Calculated properties

r²SCAN+rVV10 predicts that C5H13N3O3 (P-1) has a mean Bader basin volume V_Bader of C of 8.0 Å³, a mean Bader basin volume V_Bader of H of 5.7 Å³, a mean Bader basin volume V_Bader of O of 15.2 Å³ and a mean Bader basin volume V_Bader of N of 12.9 Å³. r²SCAN predicts that ordered Zr2.5Ti0.5Zn2 (P4/mmm) has a DOS at EF of 0.56 per eV per atom. r²SCAN predicts that K2MgSb (Cmcm) has a modulus of rigidity (G) of 9 GPa and a Young's modulus (Y) of 22 GPa. r²SCAN gives La4Ge3S12 (R3c) an average frequency weighted by the La partial VDOS of 98 cm⁻¹, an average frequency weighted by the Ge partial VDOS of 211 cm⁻¹ and an average frequency weighted by the S partial VDOS of 232 cm⁻¹. r²SCAN gives Sr4GaTaO8 (Cmmm) (at 300 K) a phonon frequency at 50% of cumulative κ_lat (grain size 100 nm) of 112 cm⁻¹ and a phonon frequency at 90% of cumulative κ_lat (grain size 100 nm) of 358 cm⁻¹. r²SCAN+rVV10 with HSE06 band edges predicts that N at the Te position (N_Te) in NaPrTe2 (Fd-3m) (in the growth that favours it most) has a defect formation energy ΔHD,q (q = +1, EF = EV) of 2.23 eV, a defect formation energy ΔHD,q (q = 0, EF = EV) of 2.11 eV and a defect formation energy ΔHD,q (q = -1, EF = EV) of 2.16 eV. r²SCAN gives CrCo5Ga4 (P4/mmm) a bulk resistivity times mean free path along the axis where the product is largest of 30.4 ×10⁻¹⁶ Ω m² and a current spin polarization of 4 %. r²SCAN predicts that Y4RhPd3 (Pmm2) has a modulus of rigidity (G) of 27.6 GPa, a Young's modulus (Y) of 75.2 GPa, a Poisson's ratio of 0.36, a theoretical density of 7.35 g cm⁻³, a bulk modulus (K) of 89.5 GPa and an A^U of 1.1. r²SCAN+rVV10 with HSE06 band edges gives the Cmcm Ta3N5 (001)/I4/m CsAgO (101) interface a valence band step from CsAgO to Ta3N5 of 0.444 eV and a conduction band step from CsAgO to Ta3N5 of -0.0547 eV. r²SCAN predicts that TiVRu2Si4 (P4/mmm) (on the lattice of TiVNi2Si4) (remark: without LO-TO splitting) has a highest optical phonon frequency at Γ of 455 cm⁻¹. r²SCAN gives ThCN (C2/m) a mean on-site interatomic force constant (IFC) for Th of 267 N/m, a mean on-site interatomic force constant (IFC) for C of 460 N/m and a mean on-site interatomic force constant (IFC) for N of 176 N/m. HSE06 predicts that TiIrCuSn (F-43m) has a theoretical bandgap of 0.84 eV. r²SCAN+D3(BJ)-ATM predicts that Se4O9 (R-3) (-2% biaxial strain in the (0001) plane) has a cell volume per atom of 12.3 A^3/atom. HSE06 gives Ca2MnVO7 (Cm) a clamped-ion dielectric permittivity ε(∞) of 3.48, a n of 1.86, an optical birefringence of 0.081, a R (below Eg) of 0.091 and an optical polarizability of 17.2 Å³ per formula unit. r²SCAN gives the As-Be pair (As_C–Be_C) in cubic diamond (carbon) a lowest energy found at a separation of 2.52 Å relative to the nearest-neighbor pair (charge state -1) of 0.00 eV, a lowest energy found at a separation of 2.95 Å relative to the nearest-neighbor pair (charge state -1) of 0.37 eV and a lowest energy found at a separation of 3.56 Å relative to the nearest-neighbor pair (charge state -1) of 0.82 eV. r²SCAN predicts that Mg4Ni7Ge6 (Im-3m) has a formation enthalpy of -0.35 eV per atom. HSE06 + SOC predicts that IrGa3 (P4_2/mnm) has a Seebeck coefficient α at 300 K without doping of 39 μV/K, a Seebeck coefficient α at 600 K without doping of 30 μV/K and a Seebeck coefficient α at 900 K without doping of 2 μV/K. DD-RSH-CAM gives F at the O position (F_O) in V2O3(SeO3)2 (P2_1/c) (site 4e at 0.06 0.54 0.84) (remark: further charges may be stable) a (1+/0) charge transition level above the VBM of 2.48 eV and a (1+/0) charge transition level below the CBM of 2.18 eV. r²SCAN+U gives SrCaFeO4 (I4mm) (remark: has imaginary modes; without LO-TO splitting) a highest optical phonon frequency at Γ of 611 cm⁻¹. r²SCAN+rVV10 gives C7H13IO5 (C2) an E_hull of 223 meV atom⁻¹, a cohesive energy Ec of 4.29 eV per atom, a theoretical density of 2.06 g cm⁻³ and a formation enthalpy with spin-orbit coupling of -0.438 eV per atom. r²SCANh, of the electrons alone, at long wavelengths predicts that MgTa2O6 (P42/mnm) has an optical birefringence of 0.094 and a n of 2.109. In the lab, it shows a refractive index of 2.07 (in the basal plane, direct focusing in a polarizing microscope). PET-OMat-S (machine-learned potential) predicts that InAl2AsSb2 (Imm2) (remark: without LO-TO splitting) has a highest optical phonon frequency at Γ of 330 cm⁻¹. r²SCAN predicts that the (103) surface of Fe3Ni2 (P4/mmm) has a γ_surf of 2.52 J m-2. r²SCAN predicts that RuTa2O7F (Cmmm) (at 600 K) has a κph of 7.0 W/m·K, a lattice thermal conductivity κ_pure of isotopically pure material of 7.0 W/m·K, a lattice thermal conductivity at a grain size of 100 nm of 5.7 W/m·K, a thermal diffusivity of the lattice of 2.2 mm²/s, a CV/V of 3.24 MJ/(m³ K) and a specific-heat-weighted anharmonic phonon linewidth in percent of frequency of 4.9.